1. delafossite CuInO2 (No. 166), [0001], [1-100] shear strain component = +2.4%: r²SCAN (remark: without LO-TO splitting) highest-frequency Γ mode without LO–TO splitting 671 cm⁻¹ [expt.: unstrained CuInO2 (3-layer polytype, R-3m): highest zone-centre phonon 678 cm⁻¹ (powder, Raman)]
2. MgHgSn2P4 (No. 82): perturbation theory (r2SCAN) ε_∞ used in AMSET 10.5
3. Mg4Pd5Bi (No. 123): r²SCAN optical absorption per unit volume of a small spherical particle in water between 400 and 700 nm 24 μm²/μm³, optical absorption per unit volume of a small spherical particle in water between 700 and 1350 nm 4.3 μm²/μm³
4. Y5HfN6 (No. 12), at p = 15 GPa: HSE12s DOS within ~0.4 eV of E_F 0.102 states/eV per atom
5. MnPd12In3 (No. 123): r²SCAN elastic tensor component C11 190 GPa, elastic tensor component C12 144 GPa, elastic tensor component C13 149 GPa, elastic tensor component C33 188 GPa, elastic tensor component C44 74.9 GPa, elastic tensor component C66 68.5 GPa
6. LiSi3P3 (No. 55): r²SCAN V/N 21.1 A^3/atom
7. LaMg3Sb3 (No. 148), for T = 600 K: r2SCAN+rVV10 frequency at which the normalised accumulated lattice thermal conductivity reaches 50% 33 cm⁻¹, frequency at which the normalised accumulated lattice thermal conductivity reaches 90% 81 cm⁻¹
8. WOCl4 (I4): SCAN calculated minimum direct energy gap 2.35 eV
9. C8H6AgN3O2 (No. 14): r²SCAN electronic band gap at the r2SCAN level without SOC 2.51 eV
10. La2Ni4AgSn3 (No. 115): r²SCAN intraband plasma frequency 3.77 eV, root-mean-square Fermi velocity 3.86 ×10⁵ m/s, electrical resistivity times electron MFP 14.5 ×10⁻¹⁶ Ω m², min. plasma freq. 2.80 eV, largest intraband plasma frequency 4.17 eV, resistivity–mean free path product along the best axis 11.9 ×10⁻¹⁶ Ω m²
11. AlNbC2 (No. 166), (11-20) surface, 9.3 Å thick layer: HSE06 (remark: doubtful: it includes the strain energy of another functional's geometry) surface energy σ 2.85 J/m2
12. Mn6OF11 (C2): r2SCAN+U average electron effective mass 1.40 mₑ
13. Hf6CN5 (No. 10), neutral carbon antisite on the nitrogen site (site 3 of 3), 24-site supercell: r²SCAN average outward displacement of the defect's nearest neighbors -0.014 Å, max. displacement of host atoms 0.018 Å
14. Sb2O2(SO4) (P21212): r2SCAN+rVV10 number of electrons in occupied 2p states per O atom 4.9, centre of gravity of the occupied O 2p states with respect to the top of the valence band -3.30 eV
15. Co5CuGa4 (No. 123): PET-OMat-S (machine-learned potential) elastic modulus C44 108.8 GPa, ν_H 0.320, aggregate compressional wave velocity V_P 5.450 km s⁻¹, isotropic aggregate V_S 2.806 km s⁻¹, Debye temperature from elastic constants 410.7 K
16. rhombohedral Se (R-3), at 1.5 GPa: HSE06+D3 (remark: doubtful) directionally averaged hole effective mass (harmonic mean) 1.530 mₑ [expt.: Se (trigonal, P3121) at ambient pressure: hole mass 1.4 m_e (density-of-states)]
17. NiAgAs2 (No. 164): r²SCAN calculated energy band gap 0.00 eV
18. Cu2GeSe3(010) (Cc) with a La2Hf2O7(110) (Fd-3m) overlayer: r2SCAN+rVV10 with HSE06 band edges VBO (La2Hf2O7 relative to Cu2GeSe3) -2.51 eV, CBO (La2Hf2O7 relative to Cu2GeSe3) 2.91 eV
19. Cu3NbTe2S2 (No. 35): r²SCAN hole effective mass along [100] 0.38 mₑ, hole mass parallel to the c-axis 0.71 mₑ, effective mass of holes in the b direction 0.79 mₑ
20. alpha-CdSO4 (Pmn21): r²SCAN softest optical mode frequency at q = 0 (negative if unstable) 63.83 cm⁻¹
21. ordered Zn4Al0.5Ga0.5 (No. 12): HSE06 (remark: doubtful: it relaxed to a cell whose proportions differ from the given one's by over 8%) DOS within ~0.2 eV of E_F 0.243 states/eV per atom
22. Ca2NiPt2 (No. 71): r²SCAN phonon cutoff energy 34 meV
23. AcSnSbO6 (P-31c): r²SCAN average electron effective mass 0.39 mₑ
24. Mg3Cd3Zn2O8 (No. 12): HISS calculated largest spacing between adjacent energy levels near the Fermi level 3.702 eV, calculated gap between the highest occupied and lowest unoccupied levels 3.702 eV